Formula	Space group	System	Functional	Remark	Result	measured
orthorhombic Ba3Pd2Zn3	#63	neutral vacant zinc site (VZn)	DFT (r2SCAN)	-	M_tot(with vacancy) − M_tot(pristine) 0.48 Bohr magnetons	-
trigonal RbCoO6Cl	#149	-	DFT-PBEsol	without LO-TO splitting	highest Γ-point phonon frequency 751 cm-1	-
cubic TaFeRhAl	#216	-	DFT (r2SCAN)	-	magnitude of the Fe spin magnetic moment with spin-orbit coupling 1.81 Bohr magnetons	-
Ni3N	P6322	neutral N vacancy, N-rich	DFT (r2SCAN)	-	E_form 0.8 eV	-
monoclinic ordered InP0.4As0.6	#8	at 3 GPa	hybrid DFT (HSE06)	-	calculated Eg (direct) 1.019 eV	InP0.4As0.6 (alloy, F-43m): band gap = 0.79 eV (film, 77 K, photoluminescence)
Pt(100) (Fm-3m)/YSi2(001) (I41/amd)	-	-	r²SCAN+rVV10	-	interface separation energy 5.91 J m-2; shortest distance across the interface 2.34 Å; contact potential across the interface 1.32 eV	-
monoclinic ScB3O6	#5	conduction-band electrons	r²SCAN + spin-orbit coupling	-	S (600 K, doping 1e+18 cm⁻³) -722 μV/K; S (600 K, doping 1e+19 cm⁻³) -523 μV/K; S (600 K, doping 1e+20 cm⁻³) -325 μV/K; S (600 K, doping 1e+21 cm⁻³) -133 μV/K	-
monoclinic Cr2MoF8	#12	-	r²SCAN+U	-	elastic tensor component C11 138 GPa; elastic tensor component C12 42.2 GPa; elastic tensor component C13 45.5 GPa; elastic tensor component C22 186 GPa; elastic tensor component C23 45.3 GPa; elastic tensor component C33 128 GPa	-
monolayer ZrSe2 stacked on monolayer PtS2	-	-	r²SCAN+rVV10 with HSE06 band edges	this method failed a lab check: barrier for holes	valence band offset ΔEv (positive if lower in ZrSe2) -0.904 eV	-
triclinic MnAu4Zn7	#2	-	DFT (r2SCAN)	-	EFG Vzz (Mn) 3.38 ×10²¹ V/m²; unsigned quadrupole coupling constant (QCC) of Mn 27.0 MHz; highest zero-field quadrupole resonance frequency of the Mn nuclei 8.00 MHz	-
zirconium dioxide	-	migration of the fluorine interstitial, monoclinic, q=-1	DFT (r2SCAN)	The lowest form's or the saddle's largest moves, in the smaller cell and then in HSE06, add up to over 0.8 Å, so HSE06's value is less sure; this method missed its lab check	migration barrier in the (1 0 0) plane 1.44 eV	-
tetragonal Ta4NbW	#123	-	DFT (r2SCAN)	-	K0 212 GPa	-
cubic AgZn4Sn	#216	-	DFT (r2SCAN)	-	modulus of rigidity (G) 7.3 GPa; elastic modulus (E) 21.3 GPa; Poisson's coefficient ν 0.45; crystallographic density Dx 7.99 g/cc; hydrostatic bulk modulus 77.0 GPa; universal anisotropic index 3.0	-
monoclinic CuS2Cl	#14	-	r²SCAN + spin-orbit coupling	-	valence-band spin-splitting energy 0.00 meV; valence-band spin-splitting strength αv 0.00 eV Å; conduction band spin-splitting energy 0.00 meV; CB spin-splitting coefficient α 0.00 eV Å	-
hexagonal Bi2Ge2Te5	#164	-	r²SCAN+rVV10	-	energy above the ground-state hull 35 meV/atom; energy of cohesion 3.01 eV/atom; crystallographic density Dx 7.14 g/cc; energy of formation including the spin-orbit interaction -0.109 eV/atom	density = 7.244 g/cm³ (trigonal, from X-ray cell), formation enthalpy = -210 kJ/mol (powder, 298 K, EMF of concentration cells)
monoclinic PbTaF7	#11	-	DFT (r2SCAN)	-	formation energy per atom -3.2 eV/atom	-